Simulation summary

DFT (r2SCAN) gives distrontium stannate (Sr2SnO4) [P42/ncm] an electron Frohlich coupling of 2.04, an electron polaron binding of 120 meV, an electron polaron mass of 0.59 m_e, a hole Frohlich coupling of 5.05, a hole polaron binding of 312 meV and a mean longitudinal polar phonon of 57 meV.
Experiment gives Sb2O3 (Pccn) a band gap of 3.32 eV (powder, UV-Vis diffuse reflectance). hybrid DFT (HSE06) predicts that senarmontite (antimony sesquioxide) has a computed least direct gap of 4.35 eV.
r2SCAN+rVV10 predicts that silicon monoarsenide (SiAs) [C2/m] has an exfoliation energy of 16.3 meV/Å², an exfoliation energy of 53 meV/atom, a layer ionisation energy of 5.73 eV and a layer electron affinity of 3.70 eV.
r2SCAN+rVV10 predicts that Cs1 Na1 Pd1 Te2 [Cmc21] has a formation energy of -0.82 eV/atom.